CuNbMoO6 [Cm]
functional: DFT (r2SCAN)
calculated band gap: 0.3 eV

PaScPb2S6 [R3, No. 146]
functional: hybrid DFT (HSE06)
calculated band gap: 2.4 eV

BaCo2(PO4)2·H2O [C2, No. 5]
functional: hybrid DFT (HSE06)
calculated band gap: 5.0 eV

K2WO9P2 [C2/c, No. 15]
functional: hybrid DFT (HSE06)
calculated band gap: 5.5 eV

TiSe2 [R-3m, No. 166], under an applied pressure of 4 GPa
functional: PBEsol+DMFT
calculated band gap: 0.0 eV
measured: TiSe2 (1T, normal (undistorted) phase, P-3m1) at ambient pressure: band gap 0.08 eV (single crystal, ARPES)

Ga2IrRuSr [I-4m2, No. 119]
functional: DFT (r2SCAN)
calculated band gap: 0.0 eV

Au2BaGeS4 [C222_1, No. 20]
functional: hybrid DFT (HSE06)
calculated band gap: 1.8 eV

Pt3AgGa2 [P4/mmm], (110) surface, 4.0 Å film
functional: DFT (PBEsol)
calculated band gap: 0.0 eV